Computed values

Crystal & Symmetry & Case & Method & Remark & Result & experiment \\
\hline
NbTe4(110)/YMg(110) & - & - & r2SCAN+rVV10 & - & work of separation 2.22 J/m^2; minimum atom–atom distance between film and substrate 2.79 angstrom; Φ(NbTe4) − Φ(YMg) 0.22 eV & - \\
In2La5Ba & P4/mmm & - & DFT-r2SCAN & - & total magnetic moment per atom 0.02 μB/atom & - \\
MoTl2RbBr8 & P2/m & - & r2SCAN+U+rVV10 & - & energy above the convex hull 72 meV atom⁻¹; density 5.19 g cm⁻³; SOC-corrected formation energy -0.911 eV per atom & - \\
LN & C2/c & - & DFT-r2SCAN & - & nearest-neighbour bond length d(Nb–O) 1.88 angstrom; nearest-neighbour bond length d(Li–O) 1.98 angstrom & - \\
HgZn2MgSe4 & Ama2 & - & DFT-r2SCAN & - & volume 25.1 Å3/atom & - \\
disilver trioxide & Fdd2 & F dopant on an O site (F_O), 8a position, fractional coordinates 0, 0, 0.09, equilibrated with the crystal's decomposition phases & r2SCAN with HSE06 band edges & further charges may be stable & formation energy at the VBM for charge state +1 -1.14 eV; formation energy at the VBM for charge state 0 0.32 eV & - \\
rhombohedral chromium(III) bromide & - & - & vdW-DF2 & - & total magnetic moment per atom 0.75 μB/atom & saturation moment per atom 0.7725 μB (SQUID magnetometry) \\
BaSi7N10 & Pc & N 1s photoelectron line, reference: TiN, in space group 225 & DFT-r2SCAN & - & binding energy relative to the valence band maximum 395.96 eV; binding energy shift ΔE_B -1.21 eV; core-level shift in the initial-state approximation -2.98 eV; final-state contribution to the core-level shift 1.77 eV & - \\
Sc3TaCo4 & Pmmm & - & DFT-r2SCAN & - & principal EFG component V_zz at the Ta site -8.57 ×10²¹ V/m²; EFG asymmetry parameter η at the Ta site 0.97; magnitude of C_Q(Ta) 657 MHz; position of the highest-frequency peak in the tantalum NQR spectrum 126 MHz & - \\
RbCaYBr6 & P-31c & - & r2SCAN+rVV10 & - & E_f -2.17 eV per atom & - \\
NiPd14Au & Amm2 & - & DFT-r2SCAN & - & N_3d(E_F) of Ni in states/(eV·Ni atom) 0.99; N_4d(E_F) of Pd in states/(eV·Pd atom) 1.05; N_5d(E_F) of Au in states/(eV·Au atom) 0.30 & - \\
Co4Mn3Ti & Im-3m & - & DFT-r2SCAN & metallic, and in good metals electrons carry most of the heat & B/G 1.76; longitudinal sound velocity v_L 6.51 km/s; sound velocity v_T (shear mode) 3.70 km/s; Debye-averaged speed of sound 4.11 km/s; T_D 535 K; lower limit of lattice thermal conductivity 1.5 W m⁻¹ K⁻¹ & - \\